r²SCAN predicts that SnBi2CaO6 in R3 has a static relative permittivity of 34.4.

GGA-PBEsol gives ordered Al0.75Ga0.25O in P1 (-1.2% uniaxial strain along [001]) a static relative permittivity of 7.3.

r²SCAN gives YLuO3 in P63/mmc a static relative permittivity of 29.3.

r²SCAN and HSE06 predicts that Ba2CuAs2O8 in C2/m has a static relative permittivity of 7.0.

r²SCAN and r²SCAN+rVV10 gives Al2BaSe4 in Cccm a static relative permittivity of 8.0.

r²SCANh predicts that Ti10SiO22 in C2 has a static relative permittivity of 35.7.

r²SCAN and r²SCAN+rVV10 predicts that Pt2SnO6 in C2/m has a static relative permittivity of 9.6.

r²SCAN and HSE06 predicts that EuTaO4 in C2/c has a static relative permittivity of 18.8.

r²SCAN and r²SCAN+rVV10 predicts that Ga3CuAs2Te2 in P-4m2 has a static relative permittivity of 14.0.

r²SCAN+U and HSE06 gives BiMnVO5 in P-1 a static relative permittivity of 16.2.

r²SCAN gives Zr2Y2O7 in C2/m a static relative permittivity of 10.8.

r²SCAN+D4 predicts that K2S in Pnma has a static relative permittivity of 8.1.

r²SCAN+D3(BJ) predicts that Sr3SiO5 in I4/mcm has a static relative permittivity of 17.2.

r²SCAN gives LaInAs2O8 in I-4 a static relative permittivity of 17.5.

r²SCAN and r²SCAN+rVV10 predicts that RbLaSe2 in R-3m has a static relative permittivity of 11.3.

r²SCAN predicts that ZnMg2TeO6 in R3 has a static relative permittivity of 11.6.

r²SCAN predicts that ordered Hg0.5Zn0.5S in Pmc21 has a static relative permittivity of 13.4.

r²SCAN and r²SCAN+rVV10 gives YZnInSe3 in Cmcm a static relative permittivity of 35.1.

r²SCAN gives RhScF6 in R-3 a static relative permittivity of 6.2.

r²SCAN+D3 predicts that Bi2O2Se in I4/mmm has a static relative permittivity of 268.0. Experiment gives it a static permittivity of 500 (single crystal, in the basal plane, infrared reflectivity fit).

r²SCAN predicts that Sr2CdO3 in Immm has a static relative permittivity of 31.6.

r²SCAN and r²SCAN+rVV10 gives HgC4N2H4Br2 in C2/m a static relative permittivity of 6.5.

r²SCAN and r²SCAN+rVV10 gives Pb2FeC6N6 in P-3 a static relative permittivity of 11.4.

r²SCAN gives InLaO3 in P63/mmc (-3% uniaxial strain along [11-20], other dimensions held) a static relative permittivity of 17.7. In experiments on unstrained InLaO3 (orthorhombic perovskite, Pnma), the static permittivity is 23.7 (single crystal).

r²SCAN and r²SCAN+rVV10 predicts that YBi3S6 in P21/m has a static relative permittivity of 33.9.

r²SCAN+U+rVV10 and HSE06 gives Mn4CsCl9 in I41/a a static relative permittivity of 7.7.

r²SCAN+D3 gives ZrO2 in P42/nmc a static relative permittivity of 49.1. As measured, ZrO2 (P42/nmc) has a static permittivity of 26 (tetragonal, ceramic, 298 K, at 100 kHz).

r²SCAN predicts that VMgLiO4 in Cmcm has a static relative permittivity of 8.9. Experiment gives it a static permittivity of 9.1 (microwave dielectric measurement).

r²SCAN and r²SCAN+rVV10 gives BiSb3Se6 in P21/m a static relative permittivity of 78.9.

r²SCAN and r²SCAN+rVV10 gives BaB2S4 in R-3c a static relative permittivity of 7.9.

r²SCAN+D3(BJ)-ATM predicts that TaAsO5 in P4/n has a static relative permittivity of 14.7.

r²SCAN gives orthorhombic LaGaO3 in Pnma (+2.4% shear strain between [100] and [010]) a static relative permittivity of 28.0. As measured, unstrained LaGaO3 (Pnma) has a static permittivity of 25 (single crystal).